Calculated properties

Crystal, Symmetry, Functional, Remark, Formation enthalpy [eV atom⁻¹], measured
potassium sodium vanadium fluoride (K2NaVF6), Fm-3m, r2SCAN+U, -, -3.19, -
barium aluminum selenide (Ba2Al6Se11), P1, HSEsol, -, -1.32, -
PtHg2 intermetallic, P4/mmm, DFT (LDA), -, -0.14, formation enthalpy -0.0795 eV/atom
barium thulium oxide (BaTm2O4), Pnma, DFT-r2SCAN, -, -3.68, -
silver tantalum tungsten oxide (AgTaWO6), R3, DFT-r2SCAN, -, -2.25, -
silver bromide (AgBr2), C2/m, vdW-DF3-opt2, -, -0.23, -
BaAg2S2, I4/mmm, DFT-PBE, -, -0.95, -
B2 LiMg, -, DFT-PBEsol, -, -0.06, -
CaB6, Pm-3m, DFT-HSE06, -, -0.43, formation enthalpy -28.6 kcal/mol (298 K)
delafossite CuGaO2, R-3m, DFT-HSE06, -, -1.43, -
RbAuSeO4, P2_1/m, r2SCAN+rVV10, -, -0.94, -
YIrBe intermetallic, Pnma, DFT-r2SCAN, -, -0.69, -
barium dysprosium gallium oxide (Ba9Dy4Ga2O18), P-3c1, DFT-HSE06, -, -2.85, -
strontium platinum iodide (Sr3PtI4), P6_3/m, r2SCAN+rVV10, -, -1.60, -
Zr4SSe4Te3, Pm, PET-OMAD-S (machine-learned potential), doubtful: it includes the strain energy of another functional's geometry, -1.08, -
AgCuIn3, P3m1, DFT-PBEsol, -, 0.04, -
alpha-AgF2, Pbca, PET-MAD-S 1.6 (machine-learned potential), doubtful: it includes the strain energy of another functional's geometry, -1.31, "formation enthalpy -360.1 kJ/mol (at 298 K, from a thermochemical table)"
ordered W0.5Mo0.5N, C2/m, DFT-PBE, -, -0.31, -
NiB, I4/mmm, DFT-r2SCAN, -, 0.12, "NiB (orthorhombic, Cmcm): formation enthalpy -46.4 kJ/mol, or -0.24 eV/atom (298 K)"
BaFe(CN)3, P63/m, r2SCAN+rVV10, -, -0.34, -
tungsten niobium carbide (WNbC2), P-6m2, PET-OMAD-S (machine-learned potential), -, -0.29, -
niobium osmium boride (Nb4Os2B3), Pmma, DFT-r2SCAN, -, -0.53, -
LiYO2, R-3m, DFT-r2SCAN, -, -3.07, -
orthorhombic PdGe, -, DFT-r2SCAN, -, -0.42, -
Na2Li3AuSb2, P63/mmc, DFT-r2SCAN, -, -0.56, -
potassium barium iron hydride (KBaFeH6), F-43m, DFT-r2SCAN, -, -0.32, -
beryllium arsenide (Be3As2), P4_2/nmc, DFT-r2SCAN, -, -0.17, -
thallium niobium oxide (Tl3NbO4), R3m, r2SCAN+rVV10, -, -1.65, -
orthorhombic ZnSiN2, -, DFT-r2SCAN, -, -0.97, -
ordered Nb0.5Ta0.5W, Cmm2, DFT-PBEsol, -, -0.05, -
Ca2Fe2Mo3O9, Cm, r2SCAN+U, -, -2.20, -
KBeAs, P4/nmm, DFT-HSE06, -, -0.41, -